DFT results

Within r2SCAN, hexagonal Ba2Sr3Al5Sn intermetallic [P-6m2] is found to have a ρ × λ (worst axis) of 98.6 ×10⁻¹⁶ Ω m².

Within MACE-MPA-0 (machine-learned potential), tetragonal cobalt palladium copper nitride (CoPdCu2N) [P4/mmm] is found to have an E_f of 0.1 eV atom⁻¹.

Within r²SCAN+rVV10, monoclinic Ag(C6H4N2)2(NO3) [C2] is found to have an average Ag Bader charge of 0.68 e, an average C Bader charge of 0.35 e, an average O Bader charge of -0.58 e, an average N Bader charge of -0.85 e and an average H Bader charge of 0.14 e.

monoclinic titanium nickel arsenide (Ti2Ni3As4) [Pm] was studied in r²SCAN+rVV10, where its net magnetic moment μ equals 0.0 μ_B/atom.

trigonal ThIBr [P3m1] was studied in r²SCAN+rVV10, where its average Th Bader charge equals 1.34 e, its average I Bader charge equals -0.63 e and its average Br Bader charge equals -0.71 e.

Ag-site Pm (Pm_Ag) in triclinic silver zinc gallium sulfide (AgZn3GaS5) [P1] (site 1a at 0 0 0) was studied in HSE06 (remark: further charges may be stable; 4f levels left out), where its transition level ε(0/2+) measured from the VBM equals 2.37 eV and its transition level ε(0/2+) measured down from the CBM equals 0.49 eV.

Within r2SCAN, BaFe2Se3 [Pm] is found to have a Néel temperature of 476 K, a magnetic transition temperature (MFA) of 1390 K, a TCW of 210 K, a bandwidth of the spin-wave dispersion of 319 meV, a speed of the fastest magnons of 43 km s⁻¹ and a minimum spin-wave velocity of 12 km s⁻¹. As measured, BaFe2Se3 (Pnma) has a Néel temperature of 254.6 K (roughly, by neutron diffraction, on a powder) and a highest magnon energy of 198 meV (the centre of the highest band, at 5 K, by inelastic neutron scattering, on a powder).

SrZnIn4 [Cmcm] was studied in r2SCAN, where its shortest Zn–In bond length equals 2.78 Å, its shortest In–In bond length equals 2.99 Å and its shortest Sr–In bond length equals 3.38 Å.

Within r²SCAN + SOC, p-type conduction in orthorhombic zirconium osmium silicide (ZrOsSi) [Pnma] (remark: The undoped crystal's own electrons and holes change the coefficient by 10 μV/K or more up to 10²⁰ per cm³ at 300 K, up to 10²¹ at 600 K and up to 10²¹ at 900 K, and the second set's often at heavier doping and lower temperature too. Those values, of which some even have their sign reversed, hang on the overlap, and on giving electrons and holes the same relaxation time. HSE06 gives these bands a gap of 0.02 eV) is found to have a max. power factor/τ (T = 300 K) of 11 ×10¹⁰ W/(m K² s), a max. power factor/τ (T = 600 K) of 16 ×10¹⁰ W/(m K² s) and a max. power factor/τ (T = 900 K) of 5.0 ×10¹⁰ W/(m K² s).

The (001) surface of V2Pd3 [I4/mmm] (ending in Pd over V) was studied in r2SCAN, where its direction-averaged surface stress (tensile positive) equals 0.9 N/m.

Within r2SCAN, CsScMo2O8 [P-3m1] is found to have a Cs-projected mean phonon frequency of 55 cm⁻¹, a Sc-projected mean phonon frequency of 278 cm⁻¹, a Mo-projected mean phonon frequency of 302 cm⁻¹ and an O-projected mean phonon frequency of 416 cm⁻¹.

C-site B (B_C) in tetragonal Al4C2SeS [I-4] (site 2c at 0 0.5 0.25) was studied in r²SCAN with HSE06 band edges, where its transition level ε(1+/2+) measured from the VBM equals 0.15 eV, its transition level ε(1+/2+) measured down from the CBM equals 2.14 eV, its transition level ε(0/1+) measured from the VBM equals 0.68 eV, its transition level ε(0/1+) measured down from the CBM equals 1.61 eV, its transition level ε(1−/0) measured from the VBM equals 1.39 eV and its transition level ε(1−/0) measured down from the CBM equals 0.89 eV.

Zr3N4 [Pnma] (at 300 K) was studied in r2SCAN, where its lattice thermal conductivity along the a axis equals 3.0 W/mK, its lattice thermal conductivity along the b axis equals 8.0 W/mK and its κph ∥ c equals 4.0 W/mK.

monoclinic bismuth indium sulfide (BiInS) [C2/m] was studied in r²SCAN+rVV10 and r²SCAN, where its average energy of the polar longitudinal-optic modes equals 30 meV.

Within r2SCAN, monoclinic EuAg3P2S8 [C2/c] is found to have a net magnetic moment μ of 0.4 μ_B/atom.

Within r²SCAN+rVV10, RbCuMgSe2 [Cmme] is found to have a shear elastic modulus of 11.8 GPa, an E of 30.7 GPa, a transverse contraction ratio of 0.30, a calculated density of 4.17 g/cm³, an inverse volume compressibility of 25.0 GPa and an AU of 1.1.

Within r²SCAN+rVV10, trigonal indium zirconium chloride (In2ZrCl6) [P-3m1] (on the lattice of In2TiCl6) is found to have a mean NN distance of 2.646 Å and an average Zr-site bond length (6 nearest neighbors) of 2.452 Å.

Within r2SCAN, cubic SrZn13 intermetallic [Fm-3c] is found to have a Re εr at 633 nm wavelength of -8.4 and an ε2 at 633 nm of 44.

A vacant Cl site (Va_Cl) in matlockite-type SrClF was studied in r²SCAN with HSE06 band edges, where its ZPL position for hole capture by a center of charge 0 equals 5.53 eV, its lattice relaxation energy for hole capture by the 0 charge state equals 1.11 eV, its average phonon energy ⟨ħω⟩ for hole trapping at a defect of charge 0 equals 26 meV, its lower bound on the Huang–Rhys factor S for hole capture in charge state 0 equals 43.2, its classical activation barrier to radiationless hole capture at a centre of charge 0 equals 4.43 eV and its emission maximum assuming radiative hole capture by a center of charge 0 equals 4.42 eV.

monoclinic ruthenium bismuth bromide (RuBi4Br2) [C2/m] was studied in r²SCAN+rVV10, where its conduction-band effective mass equals 0.56 m_0.

Within LDA, rhombohedral ordered SnS0.4Se0.6 [R-3m] is found to have an E_f of -0.4 eV atom⁻¹.

rhombohedral ZnAlPSe [R3m] was studied in r2SCAN, where its net magnetic moment μ equals 0.0 μ_B/atom.

orthorhombic Zr6AuZn5 intermetallic [Immm] was studied in r2SCAN, where its ε2 at 0.5 eV excluding the intraband (Drude) term equals 55, its ε2 at 0.75 eV excluding the intraband (Drude) term equals 46, its ε2 at 1 eV excluding the intraband (Drude) term equals 35, its ε2 at 1.25 eV excluding the intraband (Drude) term equals 26, its ε2 at 1.5 eV excluding the intraband (Drude) term equals 21 and its ε2 at 2 eV excluding the intraband (Drude) term equals 23.

hexagonal nickel molybdenum oxide (Ni2Mo3O8) [P63mc] was studied in r2SCAN, where its calculated density equals 6.29 g/cm³, its energy above the lowest-energy combination of other phases equals 5 meV/atom and its cohesive energy equals 5.58 eV atom⁻¹.